Computed values

* 3C-silicon carbide [F-43m], ε_biax = +1% in the (111) plane, all other strains zero: r2SCAN E_strained − E_unstrained 3.885 meV per atom, mean biaxial stress (tension positive) 6.012 GPa
* Ca5Ag4Ge [P4/mmm]: r2SCAN average net Bader charge per Ca atom 1.34 e, average net Bader charge per Ag atom -1.28 e, average net Bader charge per Ge atom -1.56 e
* MnGeSe4 [P2/m]: r²SCAN+rVV10 net magnetisation M of the isolated layer 2.87 μB per formula unit, monolayer thickness excluding van der Waals radii 2.92 Å, d_interlayer (bulk) 5.98 Å, shortest interlayer contact distance d_min 3.63 Å
* Mg3Nb2O8 [Cmce], cobalt-on-magnesium substitution, 8e site at (0.25, 0.13, 0.25), most favorable growth conditions for the defect: r²SCAN with HSE06 band edges defect formation energy at the valence band maximum (q = +2) -2.62 eV, defect formation energy at the valence band maximum (q = +1) -1.91 eV, defect formation energy at the valence band maximum (q = 0) 0.33 eV, defect formation energy at the valence band maximum (q = -1) 5.05 eV, defect formation energy at the valence band maximum (q = -2) 10.68 eV, defect formation energy at the valence band maximum (q = -3) 16.77 eV
* C20H12FeN8Pd [P-1]: HSE06 calculated band gap 2.9 eV
* PaIrSn [F-43m], (100) surface: r2SCAN E_surf 1.4 J/m^2
* ZnAlSbTe [R3m]: r²SCAN + SOC intrinsic Saa(900 K) -266 μV K⁻¹, intrinsic Seebeck coefficient along the c axis at 900 K -360 μV K⁻¹
* Ge2HfZrO6 [Pc], periodic 2/2 multilayer: PBEsol volume per atom 14 Å³/atom
* LaMo2F11 [Ibam]: r²SCAN+U ΔE to next VB (same spin) 0.00 eV
* Sc6SnGe2S3 [C2/m]: r2SCAN free-carrier plasma energy without interband screening 2.54 eV, lowest of the three principal unscreened plasma energies 2.08 eV, energy of the lowest plasmon mode 17.46 eV, solar energy absorption of an opaque layer 54 %, visible light transmittance of a 10 nm film 32 %, width of the hyperbolic region 0.00 eV
* iron monoboride [Pnma]: PBEsol volume per atom 8 Å³/atom; vs experiment: volume = 8.23 Å³/atom (300 K, diffraction)
* CaMgRh2C2 [Fmmm], in the CaMgRh2N2 lattice: SevenNet-l3i5 (machine-learned potential) (remark: without LO-TO splitting) highest Γ-point phonon frequency 969 cm-1